Calculated properties

We ran r2SCAN on ErKP2S7 in P21/c (remark: without LO-TO splitting) and found that its top zone-centre optical mode is 630 cm-1.
We ran r2SCAN on LiEuPS4 in I41/acd (remark: without LO-TO splitting) and found that its top zone-centre optical mode is 583 cm-1.
We ran r2SCAN on V2GeN in P63/mmc (remark: without LO-TO splitting) and found that its top zone-centre optical mode is 596 cm-1.
When In2NaCl3 in Immm is calculated with PET-MAD-S 1.6 (machine-learned potential) (remark: without LO-TO splitting), the top zone-centre optical mode is 176 cm-1.
When pyrochlore Sc2Mn2O7 is calculated with r2SCAN+U (remark: without LO-TO splitting), the top zone-centre optical mode is 783 cm-1.
When C2H8B2F6LiNO in Cmcm is calculated with r2SCAN+rVV10 (remark: without LO-TO splitting), the top zone-centre optical mode is 3711 cm-1.
We ran HISS on IrMnHfGe in F-43m (remark: without LO-TO splitting) and found that its top zone-centre optical mode is 258 cm-1.
We ran MACE-MPA-0 (machine-learned potential) on GaPd2La in P63/mmc (remark: without LO-TO splitting) and found that its top zone-centre optical mode is 174 cm-1.
When In2Au5Ag in I4/mmm is calculated with PBEsol (remark: without LO-TO splitting), the top zone-centre optical mode is 153 cm-1.
We ran r2SCAN on Ba2SrSn2O7 in I4/mmm (remark: without LO-TO splitting) and found that its top zone-centre optical mode is 746 cm-1.
We ran PBEsol on RuMn4Ta in F-43m (under biaxial strain of +2% in the (111) plane) (remark: without LO-TO splitting) and found that its top zone-centre optical mode is 293 cm-1.
We ran HISS on AuZr2Hf in P4/mmm (remark: without LO-TO splitting) and found that its top zone-centre optical mode is 179 cm-1.
When zinc-blende CdTe in F-43m is calculated with PBEsol (remark: without LO-TO splitting), the top zone-centre optical mode is 142 cm-1. When CdTe (F-43m) is measured, the highest zone-centre phonon is 141 cm⁻¹ (Raman scattering).
We ran EAM (force field) on W4Ta in R-3m (under biaxial strain of -1% in the (11-20) plane) (remark: without LO-TO splitting) and found that its top zone-centre optical mode is 211 cm-1.
We ran r2SCAN on Pt2TbSi2 in I4/mmm (remark: without LO-TO splitting) and found that its top zone-centre optical mode is 444 cm-1.
We ran SevenNet-0 (machine-learned potential) on Ba2AgAuAs2 in P-6m2 (remark: without LO-TO splitting) and found that its top zone-centre optical mode is 136 cm-1.